1. Zn2MgSc2 (P4/mbm): r²SCAN wavelength (dip in reflectance) 660 nm, reflectance (dip in reflectance) 54 %
2. Ag2Rb3F6 (C2/c): r²SCAN bulk modulus 34 GPa
3. NbPd3(001) [I4/mmm] on a Pr2O2S(01-11) [P-3m1] substrate: r2SCAN+rVV10 shortest distance across 1.98 Å, interface dipole 1.81 eV
4. LiYbBi (Pnma), electrons: r2SCAN+SOC (remark: The undoped crystal's own electrons and holes change the coefficient by 10 μV/K or more up to 10²⁰ per cm³ at 300 K, up to 10²¹ at 600 K and up to 10²¹ at 900 K, and the second set's often at heavier doping and lower temperature too. Those values hang on the overlap, and on giving electrons and holes the same relaxation time. r2SCAN can close a real gap) Seebeck coefficient at 300 K (doping 1e+18 per cm³) -71 μV/K, Seebeck coefficient at 300 K (doping 1e+19 per cm³) -71 μV/K, Seebeck coefficient at 300 K (doping 1e+20 per cm³) -70 μV/K, Seebeck coefficient at 300 K (doping 1e+21 per cm³) -47 μV/K
5. Al3CoRu2 (P4/mmm): PET-OMat-S (machine-learned potential) lowest optical phonon at the zone centre (negative if imaginary) 127.5 cm⁻¹
6. Cu2MnAlSe4 (I-42m): r²SCAN resistivity times mean free path along worst axis 45.0 ×10⁻¹⁶ Ω m², spin polarisation of current 100 %
7. Ca3Mg7Au4 (C2/m): r²SCAN plasma frequency 4.27 eV, rms Fermi velocity 5.94 ×10⁵ m/s, resistivity times mean free path 17.3 ×10⁻¹⁶ Ω m², lowest plasma frequency 3.39 eV, highest plasma frequency 5.29 eV, resistivity times mean free path along best axis 11.8 ×10⁻¹⁶ Ω m²
8. Sc2AsO2 (I4/mmm): GGA-PBEsol bulk modulus 96 GPa
9. BiU3O4 (P4/mmm): r2SCAN+U magnetisation 0.58 T, spin polarisation at Fermi level 78 %
10. FeNaI4 (I-4): r2SCAN+U+rVV10 shifted to the HSE06 gap refractive index at 589 nm (across c) 2.31, refractive index at 589 nm (along c) 2.26
11. RhLi2Ag2O4 (C2/m): GGA-PBEsol formation energy -0.88 eV/atom
12. KAgCo2Cl6 (C2/c): r2SCAN+U+rVV10 energy above hull 42 meV/atom, density 3.19 g/cm³
13. marcasite-type FeSe2 (Pnnm), F on Se's site: r2SCAN with HSE06 band edges zero phonon line (hole capture at charge -1) 0.93 eV, relaxation energy (hole capture at charge -1) 0.19 eV, mean phonon energy (hole capture at charge -1) 28 meV, lower bound on the Huang Rhys factor (hole capture at charge -1) 6.9, classical barrier to nonradiative capture (hole capture at charge -1) 0.69 eV, emission peak if radiative (hole capture at charge -1) 0.73 eV
14. Ag4SrAs2 (R-3m): r²SCAN mean Bader charge (Sr) 1.44 e, mean Bader charge (Ag) 0.05 e, mean Bader charge (As) -0.82 e
15. AgNi3 (Pmm2): GGA-PBEsol Poisson's ratio (Hill average) 0.358, longitudinal speed of sound in a polycrystal 5.155 km/s, transverse speed of sound in a polycrystal 2.427 km/s, elastic Debye temperature 354.8 K
16. CuBr(100) [F-43m] on top of ZnGeAs2(100) [I-42d], coincidence cell 2: HSE (remark: not checked against measurements) valence offset (film less substrate) 0.16 eV, conduction offset (film less substrate) 1.29 eV
17. TaNiO4 (I41md), neutral missing Ni atom, nickel-rich environment: r2SCAN+U formation energy 5.31 eV
18. Cd2Ba3As2S2 (R-3m): r²SCAN electronic permittivity by r2SCAN 7.38
19. Tl3Eu (Pm-3m): r²SCAN (remark: metallic, and in good metals electrons carry most of the heat) bulk over shear modulus 2.28, longitudinal sound speed 2.32 km/s, transverse sound speed 1.22 km/s, mean sound speed 1.36 km/s, Debye temperature 133 K, minimum lattice thermal conductivity 0.28 W/(m K)
20. WMo2Ti3B6 (C2): MACE-MPA-0 (machine-learned potential) lowest optical phonon at the zone centre (negative if imaginary) 165.3 cm⁻¹
21. a-Ge11Sb12Se77 (at.%): r2SCAN with HSE06's shift (remark: a learned potential made the glass; this method failed a lab check: Tauc gap, between like materials) theoretical Tauc gap 1.492 eV
22. Ga3FeSc2 (P63/mmc): r²SCAN field gradient Vzz (Ga) -7.69 ×10²¹ V/m², field gradient's asymmetry (Ga) 0.34, quadrupole coupling size (Ga) 31.8 MHz, highest NQR line (Ga) 16.2 MHz
23. Ni2ZrHf (Amm2): r²SCAN absorption of a small sphere in water (400 to 700 nm) 14 μm²/μm³, absorption of a small sphere in water (700 to 1350 nm) 5.0 μm²/μm³
24. Ca4GaSnN2 (Amm2): r²SCAN unscreened plasma energy of free electrons 3.32 eV, least unscreened plasma energy over polarisations 0.34 eV, lowest plasmon 11.67 eV, sunlight absorbed by an opaque piece 52 %, daylight through a 10 nm film 44 %, width of hyperbolic range 1.79 eV
25. CuLa3GeS7 (P63): r²SCAN formation energy -1.83 eV/atom
26. Mg3Cr4P6O24 (P-1): r2SCAN+U elastic constant (C11) 341 GPa, elastic constant (C12) 70.5 GPa, elastic constant (C13) 70.0 GPa, elastic constant (C22) 225 GPa, elastic constant (C23) 102 GPa, elastic constant (C33) 205 GPa
27. AlIn2As3 (I-4m2), As-site O, Wyckoff position 4f (0, 0.5, 0.57): r2SCAN+rVV10 with HSE06 band edges transition level above valence band (+1/-1) 0.64 eV, transition level below conduction band (+1/-1) 0.48 eV
28. SrAl2O4 (Ama2): r2SCANh theoretical band gap 5.33 eV [experimental value: SrAl2O4 (P21): optical gap = 6.5 eV (onset of fundamental absorption in VUV spectra)]
29. VTiO4 (Cm): r2SCAN+U mean spins with what they induce (V) 1 μB
30. Pt2Pd4Ni (Cmmm): r2SCAN+SOC spin magnetisation 0.24 T
31. ZrMg3O5 (C2/m): r2SCAN+rVV10 density 4.61 g/cm³, energy above competing phases 42 meV/atom, cohesive energy 6.10 eV/atom
32. full-Heusler GaRu2Nb: GGA-PBEsol formation energy -0.50 eV/atom